Calculated properties

Q: What does DFT-PBEsol give for zinc-blende AlP (space group F-43m)?
A: The static dielectric constant is 10.
Experimentally, AlP (F-43m) has a static permittivity of 9.8 (300 K).

Q: What does DFT-r2SCAN give for As4Ga2MgSi (space group I-42m)?
A: The static dielectric constant is 12.

Q: What does DFT-PBEsol give for BiBr6CsNa2 (space group R3) (-1.2% biaxial strain in the (0001) plane)?
A: The static dielectric constant is 8.

Q: What does DFT-r2SCAN give for BCa3O3Sb (space group P63/mmc)?
A: The static dielectric constant is 12.

Task: estimate the DFT-r2SCAN result for Al10B12Ba8O41 (space group P-1).
Answer: static dielectric constant 8

Task: estimate the DFT-PBEsol result for O3SrZr (space group P21/m).
Answer: static dielectric constant 8
Experimentally, O3SrZr (Pnma) has a static permittivity of 30 (ceramic, at 7 GHz).

Q: What does DFT-PBEsol give for ordered AlP0.5As0.5 (space group Pmn21) (remark: doubtful)?
A: The static dielectric constant is 11.

Task: estimate the DFT-PBEsol result for cubic BaO3Zr (space group Pm-3m).
Answer: static dielectric constant 74
In the lab, it shows a static permittivity of 40 (cubic perovskite, ceramic, 10 K, dielectric spectroscopy).